Task: estimate the r2SCAN+U result for CoCuO2 in C2/m, No. 12.
Answer: crystal density 6.48 g/cm³ and formation energy with respect to competing phases 47 meV per atom

Q: What does r²SCAN give for ZrNi2P2 in P-3m1?
A: The V_zz at the Zr nucleus is -1.04 ×10²¹ V/m², the zirconium electric field gradient (EFG) asymmetry parameter is 0.00, the Zr NQCC (absolute value) is 4.44 MHz, the frequency of the uppermost Zr NQR line is 1.33 MHz, the V_zz at the Ni nucleus is 3.28 ×10²¹ V/m² and the nickel electric field gradient (EFG) asymmetry parameter is 0.00.

Task: estimate the HSE06 result for AcIr3O12Ra4 in C2/m, No. 12.
Answer: magnitude of the largest Ir magnetic moment within atomic spheres 0.62 μB and magnitude of the largest O magnetic moment within atomic spheres 0.13 μB

Task: estimate the HSE06 result for an O vacancy defect in a-Al3NO3 (remark: this method failed its lab check in oxides; a learned potential made the glass; often metastable).
Answer: site-to-site spread (1σ) of the (0/-1) transition level above the valence band maximum 0.44 eV, site-to-site spread (1σ) of the (-1/-2) transition level above the valence band maximum 0.30 eV and site-to-site spread (1σ) of the (0/-2) transition level above the valence band maximum 0.31 eV

Task: estimate the r2SCAN and r2SCAN+rVV10 result for GaLaSe2 in Cm, No. 8.
Answer: low-frequency dielectric constant 22.0

Q: What does r²SCAN give for MgN2Pa2Sb2 in C2/m, No. 12?
A: The calculated min. direct gap is 0.22 eV and the calculated band-gap energy (incl. SOC) is 0.14 eV.

Task: estimate the r2SCAN+rVV10 result for P6_3/mmc PtSb (10-10) on P6/mmm yttrium disilicide (10-11).
Answer: ideal work of separation (W_sep) 1.33 J/m², shortest nearest-neighbour distance across the interface 2.32 angstrom and junction contact potential 0.452 eV

Task: estimate the r2SCAN+rVV10 result for Er2MgSe4 in Fd-3m (at 600 K).
Answer: κ_lat 2.4 W m⁻¹ K⁻¹, lattice contribution to thermal conductivity in the isotopically pure limit 2.4 W m⁻¹ K⁻¹, lattice thermal conductivity of a polycrystal with 100 nm grains 1.5 W m⁻¹ K⁻¹, phononic thermal diffusivity 1.6 mm²/s, C_V per unit volume 1.51 MJ/(m³ K) and heat-capacity-weighted relative anharmonic linewidth (% of phonon frequency) 3.1

Task: estimate the r2SCAN+rVV10 and r2SCAN result for CdCu2Se2SiTe2 in Fmm2, No. 42.
Answer: mean optical dielectric constant 9.74

Q: What does r2SCAN+SOC give for Ca3Ga2P4 in C2/c?
A: The hole-band spin splitting is 0.00 meV, the VB spin-splitting coefficient α is 0.00 eV Å, the conduction band spin-splitting energy is 0.00 meV and the coefficient α of the linear-in-k spin splitting in the conduction band is 0.00 eV Å.

Q: What does HSE06 give for the complex formed by substitutional P and a H interstitial defect in cubic diamond (C)?
A: The E_bind (E_F at midgap, positive = bound) is 0.88 eV, the E_bind (E_F at the CBM, positive = bound) is 1.67 eV and the E_bind (neutral defects, positive = bound) is 3.05 eV.

Task: estimate the r²SCAN result for ErO2S3U2 in I4/mmm, No. 139 (remark: 4f levels left out).
Answer: distance to the convex hull 0.0 meV per atom, crystal density 8.30 g/cm³ and net magnetic moment excluding 4f moments 4.89 μB per formula unit

Task: estimate the r²SCAN result for AlMgPd in Pnma, No. 62.
Answer: σ_abs/V for a small spherical nanoparticle in water at λ = 400–700 nm 24 μm²/μm³ and σ_abs/V for a small spherical nanoparticle in water at λ = 700–1350 nm 3.5 μm²/μm³

Task: estimate the r²SCAN result for ScPd4Au3 in I4/mmm.
Answer: modulus of rigidity (G) 47.1 GPa, Young's modulus (Y) 129 GPa, Poisson ratio 0.37, crystal density 13.5 g/cm³, bulk modulus B 160 GPa and universal elastic anisotropy (A_U) 1.1

Q: What does r²SCAN give for HfIrScZn in F-43m, No. 216?
A: The second-order elastic constant C11 is 215 GPa, the second-order elastic constant C12 is 118 GPa and the second-order elastic constant C44 is 72.6 GPa.

Task: estimate the r²SCAN result for La2Ga3Al5 in Ibam.
Answer: ε″ (interband, 0.5 eV) 60, ε″ (interband, 0.75 eV) 53, ε″ (interband, 1 eV) 51, ε″ (interband, 1.25 eV) 39, ε″ (interband, 1.5 eV) 31 and ε″ (interband, 2 eV) 26

Task: estimate the r²SCAN result for the (10-11) facet of LaO2Y in R-3m, No. 166.
Answer: workfunction 2.84 eV

Q: What does r²SCAN give for NaSr3SbO6 in R-3c (at 300 K)?
A: The size of cubic forces relative to harmonic forces in per cent for classical thermal motion is 16, the percentage of the inverse lifetime of heat-carrying phonons due to four-phonon collisions is 6 and the percentage contribution of tunneling to thermal conductivity is 7.

Task: estimate the GGA-PBE result for Cu4O3 in I4_1/amd, No. 141.
Answer: site-resolved spin magnetic moment of Cu 0.42 μB
Experimentally, it has an ordered moment of 0.46 μB (single crystal, for Cu, single-crystal neutron diffraction).

Q: What does r2SCAN+SOC give for conduction electrons in α-O2Pt in P-3m1, No. 164?
A: The thermopower at 300 K for a doping level of 1e+18 cm⁻³ is -652 μV K⁻¹, the thermopower at 300 K for a doping level of 1e+19 cm⁻³ is -454 μV K⁻¹, the thermopower at 300 K for a doping level of 1e+20 cm⁻³ is -260 μV K⁻¹ and the thermopower at 300 K for a doping level of 1e+21 cm⁻³ is -102 μV K⁻¹.

Task: estimate the r²SCAN result for AlCe3N in Pm-3m, No. 221 (remark: doubtful).
Answer: heat of formation -0.88 eV per atom

Task: estimate the r2SCAN+rVV10 result for Pd(111) on Ca-ended CaSnO3(010) (orthorhombic perovskite structure) (remark: this method failed a lab check: a work of adhesion's change between two substrates).
Answer: separation work 1.19 J/m², W_ad (capped at 2γ_metal) 1.19 J/m² and Young contact angle θ_Y 112 deg

Q: What does optB88-vdW give for Sc2IrPd in P4/mmm?
A: The calculated energy band gap is 0.00 eV.

Q: What does HSE06+SOC give for conduction electrons in kesterite Cu2Se4SnZn?
A: The maximum PF/τ at 300 K is 3.5 ×10¹⁰ W/(m K² s), the maximum PF/τ at 600 K is 12 ×10¹⁰ W/(m K² s) and the maximum PF/τ at 900 K is 22 ×10¹⁰ W/(m K² s).